Sn₄STe₃ (R3̄m), uniaxial [112̄0] strain of +2% by DFT (PBEsol) (remark: doubtful: differences from other cells or methods may come from unequal k-meshes, smearings or other settings) => lowest zone-centre optic mode frequency (negative when imaginary) -38.13 cm-1
MgAu2Ga (P63/mmc) by WC => density of states within about 0.2 eV of the Fermi energy 0.219 states/eV per atom
Ba₄Zr₃O₁₀ (I4/mmm), evaluated at temperature T = 300 K by r2SCAN meta-GGA => cubic anharmonic force as a percentage of the harmonic force at classical thermal displacements 15, 100 × τ_4ph⁻¹/τ_total⁻¹ for heat-carrying modes 21, percentage contribution of tunneling to thermal conductivity 18
Tl₂TeBr₆ (P4/mnc) by r2SCAN+rVV10 => atomic volume 32.4 Å³/atom [lab value: volume = 33.10 Å³/atom (diffraction)]
Nb₂Co₃Ga (P6₃/mmc) by r2SCAN meta-GGA => Nb 4d projected DOS at the Fermi level (states/eV per Nb atom) 0.78, Co 3d projected DOS at the Fermi level (states/eV per Co atom) 0.67, Ga 4s projected DOS at the Fermi level (states/eV per Ga atom) 0.015, Ga 4p projected DOS at the Fermi level (states/eV per Ga atom) 0.29
Zn₃Se₂S (Cc), p-type carriers by HSE06+SOC => maximum PF/τ at 300 K 8.4 ×10¹⁰ W/(m K² s), maximum PF/τ at 600 K 29 ×10¹⁰ W/(m K² s), maximum PF/τ at 900 K 52 ×10¹⁰ W/(m K² s)
Mo₅SSe₄Te₅ (P3m1) by HSE06 hybrid DFT (remark: doubtful: it includes the strain energy of another functional's geometry) => heat of formation -0.27 eV atom⁻¹
La₂Ni₃IrSb₄ (P4̄m2) by r2SCAN meta-GGA => Ir 5d orbital occupancy per atom 8.2, band center ε_5d − EF of occupied Ir states -2.74 eV, Sb 5s orbital occupancy per atom 1.6, band center ε_5s − EF of occupied Sb states -10.15 eV, Sb 5p orbital occupancy per atom 3.5, band center ε_5p − EF of occupied Sb states -3.94 eV